{"compound": "Cl2 Nb1 Se2", "space_group": "C2/m", "method": "optB86b-vdW", "calculated bandgap [eV]": 0.40}
{"compound": "B2 Os5 Si1 Ta2", "space_group": "P4/mbm", "method": "DFT (PBE)", "magnetization M [Bohr magnetons per atom]": 0.00}
{"compound": "3R-TaS2", "space_group": "R3m", "system": "sheet, 2 layers", "method": "rev-vdW-DF2", "cleavage energy [J/m2]": 0.40}
{"compound": "sphalerite ZnSe", "system": "+1% biaxial strain in the (111) plane", "method": "DFT (PBEsol)", "minimum optical phonon frequency ω_min at the Γ point (imaginary modes negative) [cm-1]": 204.4}
{"compound": "N2 Ta1 Ti1", "space_group": "P-6m2", "system": "on the lattice of HfTaN2", "method": "LDA (VWN)", "density of states N(E) averaged over approximately E_F ± 0.2 eV [states/eV per atom]": 0.488, "average Fermi velocity [10⁵ m/s]": 3.500}
{"compound": "As1 Ca2 Cl5 Mn2", "space_group": "P-3m1", "method": "r2SCAN+U+rVV10", "cell volume per atom [Å³ per atom]": 26.3}
{"compound": "Ca3Sc(BO3)3", "space_group": "Ama2", "method": "DFT (r2SCAN)", "crystallographic density D_x [g/cm3]": 3.07, "cohesive energy per atom [eV per atom]": 6.51}
{"compound": "ordered Hf0.5Zr0.5PtSe4", "system": "isolated sheet", "method": "GLLB-SC", "calculated bandgap [eV]": 1.45}
{"compound": "Ca1 N2 Ta1", "space_group": "R-3m", "method": "PBEsol with the coupling to phonons", "electronic specific heat coefficient γ [mJ/(mol K²)]": 5.36}
{"compound": "Bi2 Se4 Sn1", "space_group": "R3m", "method": "DFT (r2SCAN)", "cell volume per atom [Å³ per atom]": 30.6}
{"compound": "Br2 Ca1", "space_group": "P-3m1", "method": "the Bethe-Salpeter equation (on r2SCAN's bands)", "lowest singlet exciton binding energy from the Bethe–Salpeter equation [eV]": 1.055, "energy of the first bright exciton relative to the lowest singlet exciton [meV]": 0.000, "total oscillator strength f_tot of the first bright exciton [per nm³]": 0.83, "E(S_1) − E(T_1) [meV]": 121.7}
{"compound": "Hf2 Li6 O7", "space_group": "C2/c", "system": "Ti(Hf) defect, 1 in 4", "method": "DFT (PBE)", "cell parameter a [Å]": 10.33, "b-axis length [Å]": 5.931, "lattice parameter c [Å]": 10.07, "average distance from the dopant site to its 6 nearest neighbors [Å]": 2.014, "change in average atomic volume [%]": -2.864}
{"compound": "Cl2 O4 Sr1", "space_group": "C2", "method": "DFT (r2SCAN)", "calculated bandgap [eV]": 2.35}
{"compound": "Cr1 Rh6 V1", "space_group": "Fm-3m", "system": "double counting: fixed, kelvin: 600", "method": "PBEsol+DMFT at 600 K with a fixed double counting, paramagnetic", "DMFT bandgap E_g in the PM phase [eV]": 0.0, "correlation-induced mass enhancement calculated with DMFT": 2.2, "linear specific-heat coefficient γ (DMFT, per f.u.) [mJ/(mol K²)]": 47.5, "DMFT local moment m_loc on long timescales [μ_B]": 1.9, "instantaneous local moment from dynamical mean-field theory [μ_B]": 2.76}
{"compound": "Cd2 Cl1 P1 (11-20) surface", "space_group": "P3m1", "system": "6.4 Å film", "method": "HSE03", "surface electron affinity [eV]": 3.96}
{"compound": "rock-salt KH", "method": "DFT (PBE)", "bulk modulus K [GPa]": 14, "experimental value": "bulk modulus = 15.6 GPa (powder, high-pressure X-ray diffraction)"}
{"compound": "C1 K2 N2", "space_group": "P6_3mc", "method": "DFT (r2SCAN)", "magnetization M [Bohr magnetons per atom]": 0.00}
{"compound": "Al1 Ga5 P5 Sb1", "space_group": "Cm", "method": "PET-MAD-S 1.6 (machine-learned potential)", "cell volume per atom [Å³ per atom]": 21.6}
{"compound": "Mg1 Si3 Y4", "space_group": "P-31m", "method": "DFT (r2SCAN)", "ΔE_f [eV per atom]": -0.67}
{"compound": "ordered AlSb0.75P0.25", "space_group": "P-43m", "method": "DFT (PBE)", "cell volume per atom [Å³ per atom]": 27.8}
{"compound": "B2 O1 S2", "space_group": "Cmcm", "method": "hybrid DFT (HSE06)", "calculated lowest direct bandgap [eV]": 4.00}
{"compound": "Sb2 Se2 Te1", "space_group": "R-3m", "system": "+2% biaxial strain in the (0001) plane", "method": "PBE+D3(BJ)", "minimum optical phonon frequency ω_min at the Γ point (imaginary modes negative) [cm-1]": 57.43}
{"compound": "w-BN", "system": "-2% biaxial strain in the (10-10) plane", "method": "HSE06@PBE", "calculated minimum direct band gap [eV]": 9.741, "experimental value": "BN (hexagonal (layered), P63/mmc): smallest direct gap = 6.42 eV (film, 300 K, photocurrent excitation spectroscopy)"}
{"compound": "ordered Na0.5Li0.5SrF3", "space_group": "P2_1/c", "method": "DFT (r2SCAN)", "calculated bandgap [eV]": 8.07}